DFT results

Compound & Space group & System & Functional & Theoretical energy band gap [eV] & expt. \\
\hline
Cs2RbPtO2 & Pnnm & - & HSE06 & 1.59 & - \\
Ga14AlVO24 & P1 & - & HSE06 & 2.75 & - \\
Fe3AlSi2 & P4/mmm & - & r2SCAN & 0.00 & - \\
Li2ZnSiTe4 & I-42m & - & G0W0 with spin-orbit coupling & 2.10 & - \\
PbSi31 & I-43m & - & r2SCAN & 0.61 & - \\
Au2InBi & R-3m & - & HSE06 & 0.00 & - \\
C14H14N4Se6 & P-1 & - & HSE03 & 0.00 & - \\
MnGaGe & I4/mmm & - & HSE06 & 0.00 & - \\
C11H10O3 & P21 & - & HSE06 & 2.65 & - \\
Au7InGe2 & I4/mmm & - & HSE06 & 0.00 & - \\
Mg3CdO4 & C2/m & - & PBEsol & 2.34 & - \\
Zr2AgCd & P4/mmm & - & r2SCAN+SOC & 0.00 & - \\
C7H8N2O2 & Cc & - & HSE06+D3 & 2.76 & optical gap = 2.49 eV (powder, diffuse reflectance) \\
Au7Al & I4/mmm & - & LDA & 0.00 & - \\
BaAg2SiTe2S2 & C2 & - & HSE06 & 1.52 & - \\
MgZnS2 & R3m & - & HSE06 & 3.64 & - \\
WVGe2Si2 & Amm2 & - & HSEsol & 0.00 & - \\
CoPtPd2Si5 & P3m1 & uniaxial strain ∥ [0001]: +3% & HSE06 & 0.00 & - \\
HgBr & I4/mmm & on the lattice of HgCl & GW (G0W0 from HSE06) & 3.37 & - \\
CaRuO3 & Pnma & - & HSE06 & 0.00 & band gap = 0 eV (a metal, no gap) \\
Li2Po & Fm-3m & - & DSH & 3.25 & - \\
Sc4ZrS & C2/c & under 2 GPa & SCAN & 0.00 & - \\
YFeTl5 & I4/mmm & - & HSE06 & 0.00 & - \\
Y6CO5 & C2/m & - & HSE06 & 0.00 & - \\
C-type RhP3O9 & - & - & r2SCAN & 2.39 & - \\
TaSbO4 & Pna21 & - & HSE06 & 4.21 & band gap = 3.7 eV (powder, diffuse reflectance) \\
CaAu4Sn & F-43m & - & HSE06 & 0.00 & - \\
CuZnCoFeS4 & P21 & - & r2SCAN+rVV10 & 0.00 & - \\
TiRuNiZn & Pmmm & on the lattice of ScRuNiZn & PBEsol & 0.00 & - \\
WNi3P4 & Pca21 & - & r2SCAN+rVV10 & 0.00 & - \\
TlInBr3 & R3 & - & evGW0@PBEsol & 2.30 & - \\
RbBaPO4 & Pnma & - & HSE06 & 6.97 & - \\